Simulation summary

| crystal | space group | case | functional | incompressibility [GPa] | lab value |
|---|---|---|---|---|---|
| VNbN₂ | P6̄m2 | - | DFT (PBEsol) | 341 | - |
| delafossite CuLaO₂ | - | - | PET-OMAD-S (machine-learned potential) | 115 | bulk modulus = 154 GPa (delafossite, powder, 298 K, 3rd-order Birch-Murnaghan fit, high-pressure XRD) |
| SnMg | P4/mmm | - | DFT (PBE) | 45 | - |
| half-Heusler IrMnSb | - | - | DFT (r2SCAN) | 140 | - |
| InAlN₂ | Cm | - | DFT (PBEsol) | 165 | - |
| rock-salt AgBr | Fm-3m | at 8 GPa | PET-OMAD-S (machine-learned potential) | 87 | AgBr (rock salt, Fm-3m) at ambient pressure: bulk modulus = 40.5 GPa (single crystal, 300 K, adiabatic, from single-crystal elastic constants, ultrasonic pulse) |
| HoIn3 | Pm-3m | - | DFT (r2SCAN) | 63 | - |
| Fe₂NdLaO₆ | Pmc2₁ | - | r2SCAN+U | 179 | - |
| InPt₂Pa₂ | P4/mbm | - | DFT (r2SCAN) | 150 | - |
| Pb₄Te₃Se | Pm3̄m | - | DFT (PBEsol) | 47 | - |
| GeCoSi | F4̄3m | - | PET-OMat-S (machine-learned potential) | 147 | - |
| Ag₂Sr₂C₁₂Se₃ | P1 | - | r2SCAN+rVV10 | 92 | - |
| Ni₄LaSrP₄ | P4/nmm | - | DFT (r2SCAN) | 94 | - |
| rocksalt LaTe | - | - | DFT (PBE) | 58 | bulk modulus = 60.6 GPa |
| GaSrSiH | P3m1 | - | DFT (PBEsol) | 55 | - |
| Na₃P | Fm3̄m | - | r2SCAN+rVV10 | 31 | Na3P (hexagonal Na3As-type, P63/mmc): bulk modulus = 26.5 GPa (powder, 300 K, XRD pressure-volume data) |
| SbO2F | Pnnm | - | r2SCAN+rVV10 | 61 | - |
| LiO₂ | R3̄m | - | r2SCAN+rVV10 | 65 | - |
| Y3TiN4 | Pm-3m | - | PET-OMAD-S (machine-learned potential) | 170 | - |
| NaSbF6 | Fm-3m | - | DFT (PBEsol) | 23 | - |
| NiCoSiP | P4/nmm | - | DFT (r2SCAN) | 195 | - |
| ZnBa₃ON₂ | P4/mmm | - | DFT (r2SCAN) | 64 | - |
| Al₃PAs₂ | P3m1 | - | DFT (PBE) | 72 | - |
| MoV₂Si₆ | C222 | - | DFT (r2SCAN) | 199 | - |
| PbBaF₆ | P1̄ | - | r2SCAN+rVV10 | 45 | - |
| TiW₂Ta | Pmmm | - | PET-OMAD-S (machine-learned potential) | 207 | - |
| Al₂PAs | R3̄m | - | MACE-MPA-0 (machine-learned potential) | 93 | - |
| SnAl₂O₅ | Pnma | - | rigid-ion Morse (force field) | 143 | - |
| CdPdF₆ | R3̄ | - | DFT (PBEsol) | 30 | - |
| SrZn5 | P6/mmm | - | DFT (PBEsol) | 66 | - |
| TlYS₂ | R3̄m | - | DFT (PBEsol) | 52 | - |
| Mg₈Si₃Ge | Pm3̄m | - | DFT (LDA) | 59 | - |